| crystal | symmetry | experimental value | method | remark | bulk over shear modulus | longitudinal sound speed [km/s] | transverse sound speed [km/s] | mean sound speed [km/s] | Debye temperature [K] | minimum lattice thermal conductivity [W/(m K)] |
|---|---|---|---|---|---|---|---|---|---|---|
| monoclinic Ga5Mg5Pd2 | C2/m, no. 12 | - | DFT-r2SCAN | metallic, and in good metals electrons carry most of the heat | 2.03 | 4.74 | 2.59 | 2.89 | 328 | 0.80 |
| monoclinic Pt(SO4)2 (platinum(IV) sulfate) | C2/m, no. 12 | - | r2SCAN+rVV10 | - | 1.95 | 2.91 | 1.60 | 1.79 | 227 | 0.62 |
| Sn2SeS | Pmn21 | - | r2SCAN+rVV10 | - | 1.49 | 3.26 | 1.94 | 2.15 | 216 | 0.45 |
| CaMg30FeO32 | P4/mmm | - | r2SCAN+U | - | 1.28 | 9.57 | 5.92 | 6.53 | 918 | 2.7 |
| orthorhombic Al2As2Cs2O7 | Imm2, no. 44 | - | DFT-r2SCAN | - | 2.59 | 4.45 | 2.25 | 2.52 | 282 | 0.70 |
| orthorhombic Ir2NiSr2 | Immm, no. 71 | - | DFT-r2SCAN | metallic, and in good metals electrons carry most of the heat | 2.35 | 3.97 | 2.07 | 2.31 | 246 | 0.58 |
| spinel mercury chromium sulfide | - | Debye temperature 240 K (calorimetric, low-temperature specific heat) | DFT-r2SCAN | - | 2.60 | 5.04 | 2.54 | 2.85 | 315 | 0.78 |
| monoclinic Al2Ge3La2 | C2/m, no. 12 | - | DFT-r2SCAN | metallic, and in good metals electrons carry most of the heat | 1.86 | 4.71 | 2.64 | 2.93 | 303 | 0.67 |
| triclinic O8V3Zn2 | P1, no. 1 | - | r2SCAN+U | - | 2.89 | 6.72 | 3.27 | 3.67 | 494 | 1.5 |
| monoclinic La3Pd7Sb4 | C2/m, no. 12 | - | DFT-r2SCAN | metallic, and in good metals electrons carry most of the heat | 3.05 | 4.07 | 1.94 | 2.19 | 234 | 0.57 |
| ScRuIn | I4mm | - | DFT-r2SCAN | - | 1.82 | 5.20 | 2.93 | 3.26 | 369 | 0.89 |
| orthorhombic Hf2IrRh | Cmcm, no. 63 | - | DFT-r2SCAN | metallic, and in good metals electrons carry most of the heat | 2.83 | 4.39 | 2.15 | 2.42 | 276 | 0.71 |
| orthorhombic Cu3La2Pt | Pmm2, no. 25 | - | DFT-r2SCAN | metallic, and in good metals electrons carry most of the heat | 5.54 | 3.45 | 1.32 | 1.49 | 161 | 0.44 |
| SrCaBi6 | P4/mmm | - | r2SCAN+rVV10 | metallic, and in good metals electrons carry most of the heat | 4.40 | 2.64 | 1.10 | 1.25 | 118 | 0.27 |
| hexagonal Mg3PdRh2Sn3 | P-62m, no. 189 | - | DFT-r2SCAN | metallic, and in good metals electrons carry most of the heat | 2.38 | 4.62 | 2.40 | 2.68 | 306 | 0.77 |
| tetragonal Co3Ga16Gd4 | P4/mmm, no. 123 | - | DFT-r2SCAN | metallic, and in good metals electrons carry most of the heat | 1.43 | 4.78 | 2.88 | 3.18 | 366 | 0.88 |
| hexagonal H3O9P3Sc2 | P63/m, no. 176 | - | DFT-r2SCAN | - | 1.37 | 4.08 | 2.48 | 2.74 | 340 | 0.87 |
| trigonal Fe8Mo3Ti | P3m1, no. 156 | - | DFT-r2SCAN | metallic, and in good metals electrons carry most of the heat | 1.76 | 6.23 | 3.55 | 3.94 | 498 | 1.3 |
| AgTiPS5 | P-1 | - | r2SCAN+rVV10 | - | 2.07 | 3.32 | 1.80 | 2.01 | 212 | 0.48 |
| tetragonal CaMg14O16Zn | P4/mmm, no. 123 | - | DFT-r2SCAN | - | 1.32 | 9.31 | 5.72 | 6.31 | 883 | 2.5 |
| trigonal NiO6RhRu | P-31c, no. 163 | - | r2SCAN+U | - | 1.88 | 6.41 | 3.57 | 3.98 | 541 | 1.6 |
| SrCoAs2O7 | P21/c | - | r2SCAN+U | - | 1.81 | 4.89 | 2.76 | 3.07 | 380 | 1.0 |
| Y7S8 | Fm-3m | - | DFT-r2SCAN | metallic, and in good metals electrons carry most of the heat | 1.59 | 6.00 | 3.51 | 3.89 | 411 | 0.91 |
| tetragonal Al4MnNi15 | P4/mmm, no. 123 | - | DFT-r2SCAN | metallic, and in good metals electrons carry most of the heat | 1.97 | 6.50 | 3.57 | 3.98 | 533 | 1.5 |